Compound, Symmetry, observed, Method, Remark, Formation enthalpy [eV per atom]
C15 ScIr2, Fd-3m, "formation enthalpy -198.9 kJ/mol (powder, direct synthesis calorimetry)", r2SCAN meta-GGA, -, -0.82
ScZnGaSn, Pmmm, -, r2SCAN meta-GGA, -, -0.39
AlTaGe, P4/nmm, -, r2SCAN meta-GGA, -, -0.20
HgCd3SeTe3, P3m1, -, DFT-LDA, -, -0.33
Ba13Ca2, P-1, -, r2SCAN meta-GGA, -, -0.01
TaCoGe, F-43m, -, r2SCAN meta-GGA, -, -0.47
CeTe2S, Cmcm, -, r2SCAN+rVV10, -, -1.40
Zr3CuAl3Si2, P-62m, -, DFT (PBEsol), -, -0.68
Rh4Fe, R-3m, -, rMS-RPBEl, doubtful: it includes the strain energy of another functional's geometry, -0.01
PrHBr2, R3m, -, r2SCAN+rVV10, -, -1.76
Bi2Fe2O5, P-3, -, r2SCAN+U+rVV10, -, -1.39
Ca2AuGa12, P4/mmm, -, r2SCAN meta-GGA, -, -0.32
K4LaCe3S8, R-3m, -, r2SCAN+rVV10, -, -2.16
LuZrGa4, I-4m2, -, r2SCAN meta-GGA, -, -0.57
Sn3CuAu2, R-3c, -, r2SCAN meta-GGA, -, -0.08
Sc4Ga2N, I4/mmm, -, vdW-DF2, -, -0.87